Li3LuAs2 [C2/m]; DFT-HSE06; V/N 16.8 Å³/atom
hexagonal N3Sr3V [P63/m]; DFT-r2SCAN; V/N 19.7 Å³/atom
trigonal I2PZr2 [P-3m1]; r2SCAN+rVV10; V/N 26.6 Å³/atom
hcp argon [P63/mmc]; rVV10 (remark: doubtful: two programs disagree under rVV10); V/N 34.6 Å³/atom
tetragonal Ir2MnMo [P4/mmm]; DFT-r2SCAN; V/N 14.1 Å³/atom
tetragonal Ba3O7Ti2 [I4/mmm], no spin; DFT-r2SCAN; V/N 14.3 Å³/atom
fcc cobalt monohydride; OFR2; V/N 6.1 Å³/atom
YScSbSe [R3m]; r2SCAN+rVV10; V/N 24.8 Å³/atom
orthorhombic Ca2RhSi3 [Fmmm]; DFT-r2SCAN; V/N 20.7 Å³/atom
monoclinic BrClH2Na4O2 [Pm]; r2SCAN+D4; V/N 15.7 Å³/atom
VMoWSi3C6 [P3m1], 1 + 1 superlattice; PET-MAD-S 1.6 (machine-learned potential); V/N 11.3 Å³/atom
cubic CoHf2Mg [F-43m]; DFT-PBEsol; V/N 17.4 Å³/atom
tetragonal Pd4W [I4/m]; SevenNet-l3i5 (machine-learned potential); V/N 15.2 Å³/atom
Cs3Cu3As2 [R-3m]; DFT-HSE06; V/N 31.1 Å³/atom
tetragonal MnNa2Se4Sn [I-4]; DFT-PBEsol; V/N 28.1 Å³/atom
tetragonal Ga2LaRu2 [I4/mmm]; rMS-RPBEl; V/N 18.8 Å³/atom
monoclinic AsBiGaSr2 [P21/m]; r2SCAN+rVV10; V/N 31.9 Å³/atom
IrBiS [P213]; DFT-r2SCAN; V/N 19.7 Å³/atom
cubic BaCu3F12Li4 [Im-3]; DFT-r2SCAN; V/N 10.7 Å³/atom
tetragonal GaGe3Ir4La2 [P-4m2]; DFT-r2SCAN; V/N 18.7 Å³/atom
tetragonal Cu2S2Sr [I41/amd]; DFT-r2SCAN; V/N 22.1 Å³/atom
monoclinic K2N6U3 [C2/m]; DFT-r2SCAN; V/N 18.9 Å³/atom
hexagonal As4Ni6Sc [P-6m2]; DFT-r2SCAN; V/N 13.3 Å³/atom
tetragonal CuHfZr2 [P4/mmm]; BEEF-vdW; V/N 20.3 Å³/atom
Hg3ZnSe4 [I-42m]; DFT (LDA); V/N 26.4 Å³/atom
NaCeBr4 [C2/m]; r2SCAN+rVV10; V/N 33.6 Å³/atom
B2 MgRh; DFT-r2SCAN; V/N 14.7 Å³/atom; vs experimental value: volume 14.88 Å³/atom (diffraction)
LiTa4N3 [R-3m]; DFT-r2SCAN; V/N 12.6 Å³/atom
cubic Ni3O12Rh4Sr [Im-3]; r2SCAN+U; V/N 10.4 Å³/atom
BaIn6Sn [P4/mmm]; DFT-r2SCAN; V/N 30.3 Å³/atom
trigonal Ca2Cu3 [P-3m1]; DFT-PBEsol; V/N 22.9 Å³/atom
V2.5Cr2.5Si3 [I4/mcm], disordered solid solution; DFT-r2SCAN; V/N 12.7 Å³/atom